At the isotropic Eliashberg theory in PBEsol level, La5AcIn2 (No. 139) shows a superconducting temperature by isotropic Eliashberg theory of 9.4 K.

According to r²SCANh, La2MgVO6 (No. 14) has a band gap by r2SCANh of 1.90 eV and an excess of the least direct gap over the band gap by r2SCANh of 0.00 eV.

At the LDA level, 4H-Ag (No. 194) shows a volume of 16.3 Å³/atom. In experiments on it, the volume is 18.04 Å³/atom (diffraction).

According to r2SCAN, Sc2TiRh5B2 (No. 127) has a density of 8.36 g/cm³, an energy above competing phases of -22 meV/atom, a cohesive energy of 6.17 eV/atom and a states at Fermi level of 0.21 per eV per atom.

According to r2SCAN, LiBeScN2 (No. 156) has a volume of 8.7 Å³/atom.

At the r²SCAN+U level, Li2CoO3 (No. 15) shows a density of 4.20 g/cm³ and an energy above competing phases of -9 meV/atom.

At the GFN1-xTB (tight binding) level, β-Sn (I41/amd) (at 8 GPa) shows a volume of 20.8 Å³/atom. In experiments on Sn (I41/amd) at ambient pressure, the volume is 27.06 Å³/atom (298 K, diffraction).

At the HSE06@PBE level, antifluorite Be2C (ε_biax = +1.6% in the (001) plane) shows a computed smallest direct gap of 4.773 eV.

According to PBEsol, AlB2-type YB2 (ε_biax = -1.5% in the (10-10) plane) (remark: without LO-TO splitting) has a top optical phonon of 674 cm-1.

At the PBEsol level, Li2CaGeO4 (No. 121) (ε_biax = +3% in the (001) plane) shows a shear modulus (Hill average) of 49.09 GPa, a Young's modulus (Hill average) of 122.6 GPa, an elastic constant C11 of 185.2 GPa, an elastic constant C12 of 17.51 GPa and an elastic constant C13 of 55.77 GPa.

According to r2SCAN, BaSi2B2O8 (No. 62) has an energy of formation of -3.00 eV/atom.

According to r²SCAN+rVV10, Ca(SCN)2 (No. 137) has a density of 2.05 g/cm³ and a cohesive energy of 5.22 eV/atom.

At the r2SCAN level, NbMo3 (No. 123) shows a lowest optical phonon at the zone centre (negative if imaginary) of 167.2 cm⁻¹, a resistivity from phonons at 300 K (in the basal plane) of 4.483 μΩ cm, a resistivity from phonons at 300 K (along c) of 4.741 μΩ cm, an electron-phonon coupling constant λ of 0.264 and an electrons' mean free path at 300 K of 18.77 nm.

According to PBEsol, HfZr2CN2 (No. 107) has an energy of formation of -1.67 eV/atom.

At the r²SCAN+rVV10 level, NaGeBO4 (No. 161) shows a net moment of 0.00 μB/atom.

According to PBE, Ba2GeSe4 (No. 11) has a volume of 31.9 Å³/atom. Experiment gives it a volume of 30.72 Å³/atom (diffraction).